Calculated properties

formula; symmetry; case; theory; remark; result; expt.
orthorhombic Hf2Be2Tl; #65; -; r²SCAN; -; electron population outside the atomic regions per formula unit 1.58; -
In3AlP3Sb; R3m; -; r²SCAN; -; minimum optical phonon frequency ω_min at the Γ point (imaginary modes negative) 35.19 1/cm; -
orthorhombic CaAgZn; #62; -; r²SCAN; -; "energy width ΔE of the hyperbolic window 0.00 eV; ⟨ε_2^inter⟩ (800–2500 nm) 31"; -
tetragonal MgPtTeO6; #102; -; r²SCAN; -; "average self-force constant of Mg 203 N/m; average self-force constant of Pt 673 N/m; average self-force constant of Te 651 N/m; average self-force constant of O 265 N/m"; -
rhombohedral Na4TlIn3O8; #166; -; r²SCAN; -; "one-dimensional rms displacement of Na atoms at 298 K 0.102 Å; one-dimensional rms displacement of Tl atoms at 298 K 0.069 Å; one-dimensional rms displacement of In atoms at 298 K 0.067 Å; one-dimensional rms displacement of O atoms at 298 K 0.079 Å"; -
cubic Ni3CoO4; #221; -; r2SCAN+U; -; "maximum local magnetic moment 2.58 Bohr magnetons; magnetisation μ_0M 0.00 T; energy of the lowest non-ferromagnetic order relative to the ferromagnetic state -98 meV per magnetic atom"; -
cubic rubidium hexaiodotellurate; #225; -; HSE06, corrected for spin-orbit coupling; -; computed band-gap energy 1.74 eV; Rb2TeI6 (P4/mnc): optical gap = 1.43 eV (optical)
rhombohedral La4Sn3; #148; -; r2SCAN+SOC; -; computed band-gap energy 0.00 eV; -
rhombohedral yttrium oxyfluoride; -; O 1s level, reference: IrO2, in space group 136; r²SCAN; -; "core-level binding energy referenced to the VBM 527.36 eV; core-level binding energy shift -2.64 eV; initial-state component of the XPS chemical shift -4.53 eV; relaxation contribution to the binding energy shift 1.89 eV"; -
C8H10Cu2F4N4O2; P21/c; -; r2SCAN+rVV10 shifted to the HSE06 gap; -; "n_b(589 nm) 1.58; principal refractive index at 589 nm (10° from a) 1.80; refractive index (589 nm, 37° from c) 1.87"; -
Heusler Ni2TiAl; -; -; r²SCAN; -; "average net Bader charge per Ni atom -1.49 e; average net Bader charge per Ti atom 1.41 e; average net Bader charge per Al atom 1.57 e"; -
trigonal Tl3Ag(SeO4)2; #164; -; r2SCAN shifted to the HSE06 gap; -; "energy at which direct absorption first reaches 1 per micrometre 4.46 eV; computed E_onset − E_g 0.35 eV; energy at which direct absorption first reaches 10 per micrometre 4.57 eV; direct contribution to the absorption coefficient at 589 nm 0.00 per μm; ideal PCE at 0.5 μm absorber thickness (direct transitions only) 0.0 %"; -
monoclinic CaY2Cu4Ga2; #12; -; r²SCAN; -; "plasma frequency 3.58 eV; RMS Fermi velocity 4.23 ×10⁵ m/s; ρλ 17.6 ×10⁻¹⁶ Ω m²; smallest intraband plasma frequency 2.61 eV; ħω_p (max) 4.35 eV; resistivity–mean free path product along the best axis 12.9 ×10⁻¹⁶ Ω m²"; -
Y2Ru5GeB2; P4/mbm; -; r²SCAN; -; enthalpy of formation -0.51 eV per atom; -
hcp Co; P63/mmc; -; PET-OMat-S (machine-learned potential); -; minimum optical phonon frequency ω_min at the Γ point (imaginary modes negative) 154.1 1/cm; -
CrNbF6; I4/mmm; -; r2SCAN+U; has imaginary modes; "min. phonon freq. (imag. as negative) -49 1/cm; frequency of the highest phonon mode 673 1/cm; highest long-wavelength LO phonon frequency ω_LO 673 1/cm"; -
rhombohedral Fe3Cu4; #146; biaxially strained by +1.5% in the (10-10) plane; EAM (force field); -; volume per atom 12.1 Å^3/atom; -
La6Al2C; Fm-3m; -; r²SCAN; -; "bulk modulus divided by modulus of rigidity 1.43; v_l 3.70 km s⁻¹; transverse speed of sound 2.22 km s⁻¹; Debye-averaged speed of sound 2.46 km s⁻¹; Debye characteristic temperature 237 K; minimum lattice contribution to the thermal conductivity 0.48 W/m-K"; -
Al2S3; Imm2; -; r²SCAN; -; "minimum optical phonon frequency ω_min at the Γ point (imaginary modes negative) 99.12 1/cm; isotropic average of the lattice thermal conductivity tensor at 300 K 19.28 W/m-K; mean κ_lat of the monoisotopic crystal at T = 300 K 19.57 W/m-K"; -
rhombohedral KTl2UI6; #146; -; r2SCAN+U; -; "magnitude of the spin contribution to the uranium magnetic moment in the presence of SOC 2.76 Bohr magnetons; total spin moment (SOC included) 2.90 μB per formula unit"; -
SrPbGa4O8; Imm2; -; r²SCAN; -; electron effective mass m* 1.10 m0; -
orthorhombic ordered GaP0.2As0.4Sb0.4; #44; in the In5PAs2Sb2 lattice; r²SCAN; -; minimum optical phonon frequency ω_min at the Γ point (imaginary modes negative) 56.72 1/cm; -
Mg2Sn2As3P; C2; As on P's site, in the growth that favours it most; r2SCAN+rVV10 with HSE06 band edges; -; formation energy with the Fermi level at midgap 0.00 eV; -
rhombohedral Ba3Mo2O9; #167; -; r2SCAN shifted to the HSE06 gap; -; "energy at which direct absorption first reaches 1 per micrometre 4.37 eV; computed E_onset − E_g 0.15 eV; energy at which direct absorption first reaches 10 per micrometre 4.53 eV; direct contribution to the absorption coefficient at 589 nm 0.00 per μm; ideal PCE at 0.5 μm absorber thickness (direct transitions only) 0.0 %"; -
1T-platinum(IV) sulfide; -; Li_{i}; DD-RSH-CAM; -; "(1+/0) CTL above the VBM 1.05 eV; (1+/0) CTL below the CBM 0.02 eV"; -
monoclinic K5BiO5; #5; -; r²SCAN; -; "K 3p orbital occupancy per atom 6.0; K 3p-band center vs. VBM (occupied states) -12.60 eV; Bi 6s orbital occupancy per atom 1.0; Bi 6s-band center vs. VBM (occupied states) -7.98 eV; Bi 6p orbital occupancy per atom 1.2; Bi 6p-band center vs. VBM (occupied states) -2.90 eV"; -
marcasite-type osmium diantimonide; -; -; r²SCAN; -; "average self-force constant of Os 257 N/m; average self-force constant of Sb 202 N/m"; -
orthorhombic Ti6Pd5Pt; #71; -; r²SCAN; -; compression modulus 172 GPa; -
YAgSnCl6; P-31c; -; r2SCAN+rVV10; -; "Cl 3p orbital occupancy per atom 5.5; Cl 3p-band center vs. VBM (occupied states) -2.97 eV"; -
tetragonal CaLaS2; #123; -; r²SCAN; -; "magnitude of the La quadrupole coupling constant 6.46 MHz; maximum lanthanum nuclear quadrupole resonance (NQR) frequency 1.38 MHz"; -
Sn2TeSe3; Pmn21; -; r2SCAN+rVV10; -; "Sn–Se nearest-neighbor distance 2.71 Å; Sn–Te nearest-neighbor distance 2.89 Å"; -
trigonal ordered ZnTe0.8Se0.2; #156; -; r²SCAN; -; electronic dielectric permittivity ε_el (r2SCAN meta-GGA) 7.46; -